Simulation summary

## In4Te3 (space group Pnnm)
GGA-PBEsol results
ΔEf: -0.25 eV per atom
experiment: formation enthalpy -235.5 kJ/mol (powder, 298.15 K, bomb calorimetry of the reaction with Te to InTe)

## Zr2MnPt (space group P4/mmm)
r²SCAN results
imaginary part of the interband dielectric function at 3 eV: 11
imaginary part of the interband dielectric function at 5 eV: 11

## Zr4AgZn (space group P4/mmm)
r²SCAN results
G: 43.1 GPa
Young modulus: 114 GPa
ν: 0.32
D_calc: 7.15 g/cm^3
bulk modulus of elasticity: 105 GPa
A^U: 1.3

## Pm-3m PrCd(110) on P6/mmm TaB2(10-11)
r2SCAN+rVV10 results
work of separation (WoS): 2.45 J/m²
minimum distance across the interface d_min: 2.48 angstrom
work function difference (PrCd minus TaB2): -1.31 eV

## VMn4Ga3 (space group P4/mmm)
r²SCAN results
electronic density of states at the Fermi level N(EF): 0.32 per eV per atom

## Ta2CrRh (space group P4/mmm)
r²SCAN results
average volume per atom: 15.2 Å3/atom

## C26H32N6NiO8 (space group P-1)
r2SCAN+rVV10 results
energy above hull (E_hull): 246 meV/atom
cohesive energy per atom: 4.76 eV per atom
D_calc: 1.64 g/cm^3

## C18H20N8NiO2 (space group P-1)
r2SCAN+rVV10 results
electron effective mass at 6° from the a axis: 2.1 m_0
electron effective mass along a direction 17° from [001]: 7.1 m_0

## Ta2CrOs (space group P4/mmm)
OFR2 results
ΔEf: -0.30 eV per atom

## Sr2Hg4AlInSi2 (space group C2)
GGA-PBEsol results
K0: 57 GPa

## La2Pd3Al2 (space group Cmcm)
r²SCAN results
⟨V_Bader⟩(La): 22.1 Å^3
⟨V_Bader⟩(Pd): 27.9 Å^3
⟨V_Bader⟩(Al): 10.9 Å^3

## Ca2Fe2O5 (space group Pbam)
r2SCAN+U results
G: 48.6 GPa
Young modulus: 130 GPa
ν: 0.33
D_calc: 4.21 g/cm^3
bulk modulus of elasticity: 122 GPa
A^U: 3.2
experiment: Ca2Fe2O5 (orthorhombic, Pnma): density 4026 kg/m³ (X-ray density)

## Ga7AlSb8 (space group F-43m), Sb-on-Al antisite (Sb_{Al})
r2SCAN+rVV10 with HSE06 band edges results
remark: further charges may be stable
unpaired electron number in the q = +2 state: 0.00
unpaired electron number in the q = +1 state: 1
unpaired electron number in the q = 0 state: 0.00

## MgZn2S3 (space group R3m)
r²SCAN results
average volume per atom: 20.5 Å3/atom

## CuRh5Se8 (space group F-43m)
HSE results
maximum absolute local magnetic moment on Rh (atomic-sphere integration): 0.56 μ_B

## LaAu2Zn (space group Cmcm)
r²SCAN results
Fermi-level DOS projected onto La 5d orbitals (per eV per La atom): 1.26
Fermi-level DOS projected onto La 4f orbitals (per eV per La atom): 0.15
Fermi-level DOS projected onto Au 5d orbitals (per eV per Au atom): 0.074
Fermi-level DOS projected onto Zn 3d orbitals (per eV per Zn atom): 0.011

## Rh3CuB2 (space group C2/m)
r²SCAN results
average volume per atom: 10.9 Å3/atom

## AgRuO3 (space group R-3c)
r²SCAN results
energy above hull (E_hull): 0.0 meV/atom
cohesive energy per atom: 4.34 eV per atom
D_calc: 6.71 g/cm^3

## MgZnIn (space group C2/m)
GGA-PBEsol results
average volume per atom: 20.4 Å3/atom

## Cr3CoRh4 (space group I4/mmm)
r²SCAN results
11 component of the elastic stiffness tensor in Voigt notation: 294 GPa
12 component of the elastic stiffness tensor in Voigt notation: 134 GPa
13 component of the elastic stiffness tensor in Voigt notation: 149 GPa
33 component of the elastic stiffness tensor in Voigt notation: 299 GPa
44 component of the elastic stiffness tensor in Voigt notation: 158 GPa
66 component of the elastic stiffness tensor in Voigt notation: 159 GPa

## Ag2HfTeO6 (space group Fm-3m)
PET-OMat-S+D3(BJ) (machine-learned potential) results
average volume per atom: 12.6 Å3/atom

## P63/m Ca5P3O12F(11-20) on Fd-3m Si(111)
r2SCAN+rVV10 with HSE06 band edges results
ΔEv (Ca5P3O12F relative to Si): -3.54 eV
ΔEc (Ca5P3O12F relative to Si): 2.89 eV

## BaAg2Br4 (space group I-42d)
r2SCAN+rVV10 results
energy above hull (E_hull): 59 meV/atom
cohesive energy per atom: 3.36 eV per atom
D_calc: 5.22 g/cm^3

## Y3Pd7Ge2 (space group I4/mmm)
r²SCAN results
mean ε2 over 800–2500 nm (interband only, no Drude term): 25

## Zr3Al4C6 (space group R-3m), temperature: 600 K
r²SCAN results
median heat-carrier speed in the least thermally conductive direction: 2.8 km/s
median lifetime of heat-carrying phonons along the direction of lowest thermal conductivity: 7.5 ps

## amorphous Mo54Fe40P6
r²SCAN results
remark: a learned potential made the glass; some cells are partly ordered; this method failed its lab check
κ_lat at T = 300 K: 0.75 W/mK

## LiCaPuO5 (space group C2/c)
r²SCAN results
energy separation to the next valence band of the same spin: 0.20 eV

## SnCo3Ge2 (space group P6/mmm)
GGA-PBEsol results
N(E) within ~0.2 eV of EF: 0.385 states/eV per atom
GH: 101.5 GPa
VRH Young's modulus: 254.2 GPa
elastic constant C11: 322.8 GPa
elastic constant C12: 112.8 GPa
elastic constant C13: 86.59 GPa

## Ta8Nb21 (space group I4/m)
r²SCAN results
Fermi-level DOS projected onto Ta 5d orbitals (per eV per Ta atom): 1.15
Fermi-level DOS projected onto Nb 4d orbitals (per eV per Nb atom): 1.16

## PtGeSe (space group Pca21)
r²SCAN results
mean on-site interatomic force constant (IFC) for Pt: 246 N/m
mean on-site interatomic force constant (IFC) for Ge: 197 N/m
mean on-site interatomic force constant (IFC) for Se: 176 N/m

## Ca11Pd4In9 (space group Cmmm)
r²SCAN results
Fermi-level DOS projected onto Ca 3d orbitals (per eV per Ca atom): 0.41
Fermi-level DOS projected onto Pd 4d orbitals (per eV per Pd atom): 0.17
Fermi-level DOS projected onto In 5s orbitals (per eV per In atom): 0.039
Fermi-level DOS projected onto In 5p orbitals (per eV per In atom): 0.79

## AlCrO3 (space group R-3)
Boltzmann equation in r2SCAN+U results
remark: without scattering by spins
lattice thermal conductivity anisotropy κ_max/κ_min at 300 K (r2SCAN+U, BTE): 1.06
minimum over directions of the lattice thermal conductivity κl at 300 K from Boltzmann transport using r2SCAN with a Hubbard U correction: 31.86 W/mK
κl,avg at T = 300 K from r²SCAN+U: 32.45 W/mK